Calculated properties

Calculations on recoil-free γ-ray resonance absorption by tin-119 in SnBa3P4 (Pnma, #62) with r2SCAN+rVV10 yield a chemical isomer shift of tin relative to SnO2 or CaSnO3 of 1.71 mm/s, a Mössbauer quadrupole splitting of tin of -0.96 mm/s, a zz component of the Sn electric-field-gradient tensor in its principal axis system of 10.6 ×10²¹ V/m² and a tin electric field gradient (EFG) asymmetry parameter of 0.79.

With optB88-vdW, we obtain for Al3Ir (P-3m1, #164) (remark: doubtful) an avg. Fermi velocity vF of 5.588 10⁵ m/s.

With r2SCAN+rVV10, we obtain for I4/mcm Zr2Ni(101) on I4/mmm Sr2ZnN2(110) a shortest interfacial contact distance of 1.92 Å and an interfacial dipole energy of 1.35 eV.

With r2SCAN+rVV10 with HSE06 band edges, we obtain for K2MgH4(001) (I4/mmm) grown on WSe2(0001) (P6_3/mmc) a valence band discontinuity ΔEv (positive if higher in K2MgH4) of 0.40 eV and a conduction band discontinuity ΔEc (positive if higher in K2MgH4) of 3.59 eV.

Calculations on ZnO (zinc oxide) (F-43m, #216) with r2SCAN+rVV10 yield a V/N of 11.7 Å^3/atom. In the lab, ZnO (P63mc) shows a volume of 11.90 Å³/atom (293 K, diffraction).

With r2SCAN meta-GGA, we obtain for the (332) surface of CaZrAs2O8 (I-4m2, #119) (O-terminated, with O and 2 O beneath) an E_surf of 1.55 J m⁻².

Calculations on Sn2ZnAgBa (I-4m2, #119) with r2SCAN meta-GGA yield a minimum silver–tin bond distance d_min of 2.79 Å, a minimum zinc–tin bond distance d_min of 2.79 Å and a minimum barium–tin bond distance d_min of 3.68 Å.

With r2SCAN meta-GGA, we obtain for In2ZnAu7Sb2 (I4/mmm, #139) a plasma frequency ωp of 5.79 eV, a root mean square (RMS) electron velocity on the Fermi surface of 8.55 ×10⁵ m/s, a resistivity–mean free path product (ρλ) of 14.3 ×10⁻¹⁶ Ω m², a minimum plasma frequency of 3.04 eV, a max. plasma freq. of 6.76 eV and a resistivity–mean free path product along the best axis of 10.7 ×10⁻¹⁶ Ω m².